Simulation summary

HSE06 gives NH4GaF4 (I4/mcm, no. 140) a calculated Eg^dir of 7.80 eV.
r2SCAN+rVV10 predicts that Fr3PaSe4 (Cmmm) has an n-type DOS effective mass of 10 m₀, a CB effective density of states at 300 K of 8.3e+20 per cm³, an energy separation between the two lowest conduction bands of 0.00 eV, an effective mass (holes) of 1.0 m₀, an effective hole mass for density of states calculations of 1.1 m₀ and a Nv at 300 K of 3e+19 per cm³.
r²SCAN gives Ni2V3N (P4132, no. 213) a 3d-projected electron count per V site in the occupied bands of 3.8, a centroid of the occupied V 3d PDOS (EF = 0) of -2.14 eV, a 3d-projected electron count per Ni site in the occupied bands of 8.8, a centroid of the occupied Ni 3d PDOS (EF = 0) of -2.20 eV, a 2p-projected electron count per N site in the occupied bands of 4.1 and a centroid of the occupied N 2p PDOS (EF = 0) of -5.94 eV.
r²SCAN predicts that WLaBO6 (P21, no. 4) (remark: signs depend on the cell's orientation) has a piezoelectric matrix element e34 (stress-charge form) of 0.00 C m⁻² and a piezoelectric matrix element e36 (stress-charge form) of 0.00 C m⁻².
r2SCAN+rVV10 gives SnAu2SeS2 (Cmc21, no. 36) a density of 7.08 g/cm3, a formation energy with respect to competing phases of 100 meV per atom and an E_coh per atom of 3.51 eV atom⁻¹.
HSE06+D3(BJ) gives TaBSe (R-3m) a V/N of 14.1 Å^3/atom.
r²SCAN gives the 237Np Mössbauer spectrum of BaSr2Np3N8 (R3m) a Np IS vs. NpAl2 of -45 mm/s.
r²SCAN gives Pt3RuLa2Ge4 (P-4m2, no. 115) a reflectance at a wavelength of 450 nm of 48 %, a reflectance at a wavelength of 550 nm of 49 %, a reflectance at a wavelength of 633 nm of 50 % and a reflectance at a wavelength of 650 nm of 51 %.
r2SCAN+rVV10 gives amorphous 56.5Al2O3·15.7P2O5·13B2O3·14.8SiO2 (remark: a learned potential made the glass; this method failed its lab check; its conductivities tend to be low) a 600 K thermal conductivity by the Allen-Feldman (AF) method of 1.31 W m⁻¹ K⁻¹.
r2SCAN+U predicts that VTiSrO5 (C2/c, no. 15) has a spin splitting between the valence band edges of 2.58 eV and a CBM offset between the two spin channels of 0.45 eV.
LDA predicts that GaAlCo2Sc (Cmmm, no. 65) (superlattice, 1/1 stacking) has a density of states within about 0.4 eV of the Fermi energy of 0.732 states/eV per atom.
r²SCAN gives Si (C2/m, no. 12) (ε_biax = +4.5% in the (001) plane) a V/N of 22.2 Å^3/atom. Experimentally, unstrained Si (Fd-3m) has a volume of 20.02 Å³/atom (diffraction).
r2SCAN+U predicts that RaUP2O8 (C2/c, no. 15) has an average atomic basin volume of radium from Bader analysis of 27.3 Å^3, an average atomic basin volume of uranium from Bader analysis of 16.0 Å^3, an average atomic basin volume of phosphorus from Bader analysis of 2.7 Å^3 and an average atomic basin volume of oxygen from Bader analysis of 14.4 Å^3.
r²SCAN predicts that Ca2NI (P63/mmc) has a mean on-site interatomic force constant (IFC) for Ca of 97 N/m, a mean on-site interatomic force constant (IFC) for N of 96 N/m and a mean on-site interatomic force constant (IFC) for I of 66 N/m.
r2SCAN + SOC gives MoGe2 (Pnma) (remark: The undoped crystal's own electrons and holes change the coefficient by 10 μV/K or more up to 10²¹ per cm³ at 300 K, up to 10²¹ at 600 K and up to 10²¹ at 900 K, and the second set's often at heavier doping and lower temperature too. Those values, of which some even have their sign reversed, hang on the overlap, and on giving electrons and holes the same relaxation time) an intrinsic thermopower at 300 K with a scattering rate proportional to the density of states of -24 uV/K, an intrinsic thermopower at 600 K with a scattering rate proportional to the density of states of -39 uV/K and an intrinsic thermopower at 900 K with a scattering rate proportional to the density of states of -50 uV/K.
r2SCAN+rVV10 gives the (101) surface of LaSb2 (Cmce) (ending in La over Sb) a γ_surf of 0.79 J/m2.
r²SCAN predicts that FeWB (Pnma, no. 62) has an average atomic basin volume of tungsten from Bader analysis of 13.0 Å^3, an average atomic basin volume of iron from Bader analysis of 9.5 Å^3 and an average atomic basin volume of boron from Bader analysis of 8.9 Å^3.
r²SCAN predicts that Ni9Ta2Ge (P4/mmm, no. 123) has an unscreened Drude ħω_p of 2.13 eV, a minimum Drude plasma frequency over polarization directions of 1.22 eV, a lowest plasmon frequency of 17.67 eV, a solar-weighted absorptance of an optically thick sample of 39 %, a daylight transmission at 10 nm thickness of 14 % and an energy width ΔE of the hyperbolic window of 0.00 eV.
r²SCAN gives PbSn4Si3 (R3m, no. 160) a density of states within about 0.2 eV of the Fermi energy of 0.105 states/eV per atom.
r²SCAN predicts that Mo2ScO7F (P2/c, no. 13) has a highest polar LO phonon frequency of 999 cm⁻¹.
HSE06 gives NiZn2SbO6 (P21/m, no. 11) a max abs(m) in Ni atomic spheres of 1.00 μB.
r2SCAN+rVV10 predicts that the (110) Ga2Ag2Te3Se surface (C2, no. 5) has a γ_surf of 0.42 J/m2.
HSE06 gives holes trapped by the film itself in hydrogenated amorphous silicon, with 10% H (remark: this method missed its lab check in oxides; a learned potential made the glass) a standard deviation of the vertical +1 → 0 trap level above the valence band edge, taken over sites of 0.19 eV.
r2SCAN+rVV10 gives P-3m1 SnSe2(0001) on Fm-3m CaF2(111) a work of separation of 0.306 J/m2, a shortest distance across the interface of 3.39 Å and an interface dipole potential step ΔV of -0.218 eV.